Calculated properties

monoclinic Cu2Ba2S3 (space group C2/m, #12); r2SCAN and r2SCAN+rVV10; static dielectric constant 11.0
double perovskite UCaSr2O6; Boltzmann equation in r2SCAN; relative coherence contribution to the lattice thermal conductivity at 300 K (BTE, r2SCAN) 12.50 %; highest-to-lowest directional ratio of lattice thermal conductivity κ_l at 300 K obtained by solving the BTE with r2SCAN force constants 1.18; lattice contribution to the thermal conductivity along the least conducting axis at 300 K, calculated by solving the BTE with the r²SCAN functional 2.73 W/(m·K); mean relative phonon linewidth at 300 K (r2SCAN) 3.4 %; isotropic average of the lattice thermal conductivity tensor at 300 K (Boltzmann transport, r2SCAN meta-GGA) 2.96 W/(m·K)
cubic Li8Po3Te (space group Pm-3m, #221); PET-MAD-S 1.6 (machine-learned potential); bulk modulus K 25 GPa
orthorhombic indium arsenate (space group Cmmm, #65); PBEsol; lowest zone-center optical phonon frequency (negative if imaginary) 57.26 cm-1
hexagonal Hf4AlN3 (space group P63/mmc, #194); r2SCAN; interband ε_2 at 3 eV 9.7; interband ε_2 at 5 eV 4.7
HfVSi2O7 (space group C2); r2SCAN+U; magnitude of the V quadrupole coupling constant 3.33 MHz; highest V NQR frequency 0.713 MHz; electric field gradient V_zz at Si 1.81 ×10²¹ V/m²; Si-site field-gradient asymmetry parameter 0.42
Pd4BiAs (space group C2/c); r2SCAN; interband ε_2 at 3 eV 13; interband ε_2 at 5 eV 7.3
V0.5Ti0.5B2 (space group P6/mmm), random alloy; r2SCAN; mean atomic volume 8.1 Å3/atom
cubic perovskite lanthanum aluminate, (110) face; r2SCAN (remark: may be polar); specific surface energy 4.56 J/m²
Be2Br3Cl (space group Cm); r2SCAN+rVV10; elastic constant C46 2.0 GPa
wurtzite aluminum nitride, Sc_Al-Ti_Al pair; HSE06; total magnetic moment in charge state +1 0 μB; total magnetic moment in charge state 0 1 μB; total magnetic moment in charge state -1 2 μB
trigonal SnGa2Co2 (space group P-3m1, #164); r2SCAN; bulk modulus K 126 GPa
tetragonal platinum (space group I4/mmm, #139); PET-OMAD-S (machine-learned potential); mean atomic volume 15.2 Å3/atom; vs expt.: Pt (Fm-3m): volume = 15.08 Å³/atom (diffraction)
monoclinic V2ScO6 (space group Cm, #8); HSE06; computed energy gap 2.38 eV
Mg6Au5As (space group Immm); r2SCAN; real dielectric function ε_1(633 nm) -22; dielectric loss factor ε″ at 633 nm wavelength 17
MgZr4Te8 (space group C2/m); r2SCAN+rVV10; bulk modulus K 40 GPa
monoclinic SnTaTiS6 (space group Cm, #8); HSE06 (remark: doubtful: it includes the strain energy of another functional's geometry); formation energy -0.97 eV per atom
hexagonal Au2Ta (space group P63/mmc, #194); HISS+SOC; density of states within about 0.2 eV of the Fermi energy 0.443 states/eV per atom
cubic InCuFeTi (space group F-43m, #216); AM05 (remark: not the ground state); computed energy gap 0.00 eV
rhombohedral InMg3Ca2 (space group R-3m, #166); r2SCAN; electric field gradient V_zz at Ca -0.94 ×10²¹ V/m²; Ca-site field-gradient asymmetry parameter 0.00; magnitude of the Ca quadrupole coupling constant 0.928 MHz; highest Ca NQR frequency 0.199 MHz; electric field gradient V_zz at Mg -0.31 ×10²¹ V/m²; Mg-site field-gradient asymmetry parameter 0.23
C20H20S2 (space group P-1); r2SCAN+rVV10; mean atomic volume 9.3 Å3/atom; vs expt.: volume = 10.03 Å³/atom (300 K, diffraction)
orthorhombic Sb3Te (space group Pmm2, #25); r2SCAN+rVV10; average Bader volume of Sb 29.7 Å³; average Bader volume of Te 32.3 Å³
Sr2Sb2S5 (space group Ima2); r2SCAN+rVV10; DOS effective mass m_d* of the conduction band 0.39 m₀; N_c at 300 K 6.1e+18 cm⁻³; energy separation to the next conduction band 0.16 eV; hole effective mass 0.18 m₀; density of states effective mass of holes 0.17 m₀; N_V (300 K) 1.8e+18 cm⁻³
tetragonal ordered Ta3W0.5Mo0.5 (space group I4/mmm, #139), +0.5% equibiaxial strain in (110); r2SCAN; unit-cell parameter a 4.604 Å; c-axis length 13.22 Å; D_calc 16.19 g/cm³; average nearest-neighbor distance 2.812 Å; shortest Mo nearest-neighbour distance 2.795 Å; longest Mo bond length in the first coordination shell 2.795 Å
Tl2AgUBr8 (space group P2/m); r2SCAN+U; mean Bader effective charge Q_B of Tl 0.73 e; mean Bader effective charge Q_B of Ag 0.50 e; mean Bader effective charge Q_B of U 2.30 e; mean Bader effective charge Q_B of Br -0.53 e
orthorhombic CuK3Ge4 (space group Pmmn, #59); r2SCAN; mean atomic volume 29.2 Å3/atom
Mg3MoN4 (space group Pmmn); r2SCAN; magnetic moment 0.00 Bohr magnetons per atom
tetragonal Be2Na4K2O5 (space group P42/mnm, #136), point defect Va_K, in the growth limit that most favours this defect; r2SCAN with HSE06 band edges (remark: further charges may be stable); defect formation energy ΔH_D,q (q = 0, E_F = E_V) 0.87 eV; defect formation energy ΔH_D,q (q = -1, E_F = E_V) 2.27 eV
Rb2(C6HO4Cl2)2(C6H2O4Cl2)·6H2O (space group P-1); r2SCAN+rVV10; elastic constant C45 1.6 GPa; elastic constant C46 1.3 GPa; elastic constant C56 0.2 GPa
tetragonal SnZn3SeTe3 (space group P4/mmm, #123); PET-OMAD-S (machine-learned potential); formation energy -0.19 eV per atom
rhombohedral TaNi2LuO6 (space group R3, #146); CAM-B3LYP; mean atomic volume 11.4 Å3/atom
PrTeCl (space group P4/nmm); r2SCAN+rVV10; electron effective mass m* 0.38 m₀